| Compound | Symmetry | System | Theory | Remark | Result | measured |
|---|---|---|---|---|---|---|
| Y3ZrIr8 | R3m | - | r2SCAN | - | Zr-site Vzz -0.30 ×10²¹ V/m²; (Vxx − Vyy)/Vzz at the Zr site 0.00; magnitude of CQ(Zr) 1.28 MHz; highest NQR transition frequency for Zr 0.383 MHz | - |
| BiZrS2 | R-3m | - | r2SCAN | - | volume-normalized absorption cross section of a small nanosphere in water (400–700 nm) 25 μm²/μm³; volume-normalized absorption cross section of a small nanosphere in water (700–1350 nm) 9.7 μm²/μm³ | - |
| Cs3AcF7 | Cm | - | r2SCAN | - | energy above the ground-state hull 92 meV per atom; cohesive energy of the solid 4.25 eV/atom; ρ_calc 4.41 g cm⁻³; SOC-corrected formation energy -3.181 eV/atom | - |
| MgCo2V2O8 | C2/m | - | r2SCAN+U shifted to the HSE06 gap | - | RI (long-wavelength limit) 2.16; ε_inf 4.68; n at 589 nm 2.25; birefringence in the long-wavelength limit 0.105; birefringence at 589 nm 0.117; reciprocal dispersive power 18 | - |
| MgCuSi | C2/m | - | r2SCAN | - | average volume per atom 15 Å³ per atom | - |
| I4/mmm HfH2(112) on R-3c Al2O3(0001) | - | - | r2SCAN+rVV10 | - | shortest nearest-neighbor distance across the interface 1.87 Å; dipole-induced potential shift at the interface 0.58 eV | - |
| RhNb3Te6 | P6_322 | - | r2SCAN | - | plasma energy ħω_p 1.10 eV; r.m.s. Fermi speed 1.31 ×10⁵ m/s; product of resistivity and mean free path 60.5 ×10⁻¹⁶ Ω m²; min. plasma freq. 1.01 eV; ωp,max 1.26 eV; ρλ along the most favorable axis 52.0 ×10⁻¹⁶ Ω m² | - |
| SrYPd4 | F-43m | - | r2SCAN | - | dip position in the reflection spectrum 540 nm; reflectance at the dip 50 % | - |
| antiperovskite La3AlN | - | - | SCAN | - | average volume per atom 26 Å³ per atom | - |
| Al0.8125Ga0.1875As0.875Sb0.125–Ga0.75Al0.25As heterointerface grown on GaAs(001) | - | - | HSE06+SOC | - | CBO (Ga0.75Al0.25As relative to Al0.8125Ga0.1875As0.875Sb0.125) 0.0531 eV; VBO (Al0.8125Ga0.1875As0.875Sb0.125 relative to Ga0.75Al0.25As) -0.0527 eV; computed energy gap of Al0.8125Ga0.1875As0.875Sb0.125 1.62 eV; computed energy gap of Ga0.75Al0.25As 1.62 eV | - |
| orthorhombic kappa-gallia | - | - | r2SCAN | - | Fröhlich polaron constant α of conduction electrons 1.56; electron polaron binding energy 100 meV; electron-polaron mass m_pol 0.35 m_e; mean longitudinal optical phonon energy 63 meV | - |
| CsCdAs | P4/nmm | - | LAK | - | hole effective mass (harmonic mean over directions) 0.508 m_e | - |
| Ti3Au4Al | I4/mmm | - | r2SCAN | - | Au–Al nearest-neighbor distance 2.73 Å; Ti–Au nearest-neighbor distance 2.73 Å | - |
| Y3BiSe2 | P-3m1 | - | r2SCAN+rVV10 | - | occupied Se 4p band center relative to the Fermi level -5.25 eV | - |
| Ru4CuAl5 | P4/mmm | +1.5% uniaxial strain along [100] | r2SCAN | - | DOS near EF (about ±0.2 eV) 0.570 states/eV per atom; E(ε) − E(0) 1.828 meV per atom; axial stress under uniaxial loading (tensile positive) 3.019 GPa | - |
| amorphous 77SnO2–14WO3–9GeO2 (mol%) | - | - | r2SCAN+rVV10 | a learned potential made the glass | volumetric mass density 6.363 g cm⁻³; Young's modulus E 103.000 GPa; average coordination number of the cations 5.674; mean bond length 2.019 Å; formation energy -1.797 eV/atom | - |
| ferrous fluoride (FeF2) | C2/m | - | r2SCAN+U | - | total magnetic moment per atom 0.4 μB per atom | FeF2 (amorphous): saturation moment per atom 1.3 μB (film, approximate; saturated at high field, below 21 K, magnetization) |
| Na3AgS2 | Ibam | electron transport | r2SCAN+SOC | - | Seebeck coefficient at 600 K and a carrier concentration of 1e+18 cm⁻³ -472 uV/K; Seebeck coefficient at 600 K and a carrier concentration of 1e+19 cm⁻³ -278 uV/K; Seebeck coefficient at 600 K and a carrier concentration of 1e+20 cm⁻³ -110 uV/K | - |
| HgPuSnCl6 | P312 | - | r2SCAN+rVV10 | - | in-plane (ab) hole effective mass 2.4 m_e; mh* along c 2.1 m_e | - |
| B2 ScZn | Pm-3m | - | r2SCAN | - | average volume per atom 18 Å³ per atom | volume 18.80 Å³/atom (diffraction) |
| Rb3Tl3CrCl8 | C2/m | - | r2SCAN+U+rVV10 | - | hole effective mass at 4° from the a axis 11 m_e; effective mass of holes in the b direction 30 m_e | - |
| CsZnAlF6 | Imma | - | r2SCAN | - | number of electrons in occupied 2p states per F atom 5.7; DOS-weighted average of E − E_VBM over occupied F 2p states -3.03 eV | - |
| SrPdSi3 | I4mm | - | r2SCAN | - | dip position in the reflection spectrum 500 nm; reflectance at the dip 45 % | - |
| Pd7Sn3 | C2/m | +3% biaxial strain in the (001) plane, other dimensions held | HSE03 | - | computed bandgap energy 0.0 eV | - |
| MgV6O15 | Cm | - | HSE06 | - | computed energy gap for one spin direction 3.61 eV | - |
| a-Al0.62Si0.38O0.676N0.676 | - | - | r2SCAN+rVV10 | a learned potential made the glass | ⟨Z*⟩ of Al 2.77 e; ⟨Z*⟩ of N -2.33 e; ⟨Z*⟩ of O -1.99 e; ⟨Z*⟩ of Si 3.15 e | - |
| NaAg4Br5 | I4/mmm | +0.8% biaxial strain in the (001) plane | DD-RSH-CAM | - | computed bandgap energy 3.4 eV | - |
| Ru5Au | P4/mmm | on the lattice of Pt5Au | PBEsol | - | DOS near EF (about ±0.2 eV) 1.232 states/eV per atom; Voigt–Reuss–Hill shear modulus 92.24 GPa; Young's modulus E in the Hill approximation 232.3 GPa; stiffness matrix element C11 348.5 GPa; stiffness matrix element C12 53.55 GPa; stiffness matrix element C13 105.1 GPa | - |
| Mg2VN3 | Cmc2_1 | Mg on the vanadium site | HSE06 | - | transition level ε(+2/+3) measured from the VBM 0.31 eV; transition level ε(+2/+3) measured down from the CBM 2.74 eV | - |
| K2SrI2Br2 | C2/m | - | r2SCAN+rVV10 shifted to the HSE06 gap | - | refractive index along the b axis at 589 nm 1.81; 589 nm refractive index along an indicatrix axis inclined at 16° to a 1.81; index of refraction at 589 nm for light polarized 13° from the c-axis 1.85 | - |
| a-Sr0.6Ta0.4O1.6/4H-SiC | - | - | r2SCAN with hybrid band edges | a learned potential made the glass; this method failed a lab check: barrier for electrons | conduction band offset (Sr0.6Ta0.4O1.6 minus 4H-SiC) -0.129 eV | - |
| paraguanajuatite (bismuth triselenide) | - | - | r2SCAN+D4 | - | exfoliation energy per unit area 15.6 meV/Å²; exfoliation energy E_exf (dispersion term omitted) 4.49 meV/Å² | - |